NbTe$_2$ (P$\bar{3}$m1, No. 164)
functional: r2SCAN+D4
crystallographic density D$_x$: 6.84 g/cm^3
energy above the convex hull of competing phases: -52 meV per atom
Fermi-level density of states: 0.33 per eV per atom
experiment: NbTe2 (monoclinic, distorted octahedral, C2/m): density 7.37 g/cm³

Mo$_2$NbRbS$_3$ (P2$_1$/m, No. 11)
functional: GGA-PBE
crystallographic density D$_x$: 4.62 g/cm^3
energy above the convex hull of competing phases: 93 meV per atom
cohesive energy: 5.06 eV/atom
Fermi-level density of states: 0.53 per eV per atom

AuNa$_2$O$_2$Rb (Pnnm, No. 58)
functional: HSE06 hybrid DFT
computed min. direct gap: 3.48 eV

OsOBr (P2/c)
functional: r2SCAN+rVV10
crystallographic density D$_x$: 8.87 g/cm^3
energy above the convex hull of competing phases: 447 meV per atom
cohesive energy: 4.53 eV/atom

As$_2$O$_3$ (Cc, No. 9)
functional: r2SCAN+rVV10
crystallographic density D$_x$: 4.14 g/cm^3
energy above the convex hull of competing phases: 8 meV per atom
cohesive energy: 4.22 eV/atom
experiment: As2O3 (arsenolite, Fd-3m): density 3.87 g/cm³ (298 K, X-ray density); As2O3 (arsenolite, Fd-3m): cohesive energy 4.1007 eV per atom (0 K)

Co$_2$HfTaTe$_2$ (R3m, No. 160)
functional: r2SCAN+rVV10
crystallographic density D$_x$: 9.33 g/cm^3
energy above the convex hull of competing phases: 245 meV per atom
cohesive energy: 5.32 eV/atom
Fermi-level density of states: 0.56 per eV per atom

Os (P6$_3$/mmc, No. 194), -1.6% (0001) biaxial strain
functional: GGA-PBEsol
resistivity ρ at 300 K: 6.1 μΩ cm
experiment: unstrained Os (P63/mmc): resistivity 8.1 μΩ cm (polycrystal, 273 K, handbook value)

LiBO2 (I-42d)
functional: r2SCAN meta-GGA
electron effective mass m*: 0.54 m_0

HfKSSe (P2$_1$/m, No. 11)
functional: r2SCAN+rVV10
width of the transparency window above the lowest plasmon: 0.00 eV
width of the spectral range with hyperbolic behavior: 1.13 eV
CIE 1976 a,b chroma: 21
CIELAB L*: 47
CIE a*: 3
CIELAB yellow-blue coordinate b*: -21

MgZn2O3 (P2/m), neutral Zn vacancy (site 3 of 3), 48-atom cell
functional: HSE06 hybrid DFT
computed widest DOS gap near the Fermi level E$_F$: 2.755 eV
computed energy separation between the highest filled and lowest empty states: 0.000 eV
maximum local spin moment: 0.126 μB
experiment: MgZn2O3 (alloy, P63mc): band gap 3.99 eV (film, optical transmission)

AuCs (Pm$\bar{3}$m, No. 221), carriers: holes
functional: PBEsol, with HSE06's band energies
mobility of holes along the most favourable axis, computed using full matrix elements: 290 cm²/Vs
product of the hole mobility and the 3/2 power of the relative DOS effective mass: 16 cm²/Vs
hole momentum relaxation time: 26 fs
absolute value of the Seebeck coefficient S at p = 10¹⁸ cm⁻³ (p-type, same model): 260 uV/K
relative contribution of acoustic phonons to the hole resistivity: 0.0 %
hole DOS effective mass from the HSE06 band structure: 0.14 m_0

Li2AlON (R3m)
functional: r2SCAN meta-GGA
crystallographic density D$_x$: 2.55 g/cm^3
cohesive energy: 4.64 eV/atom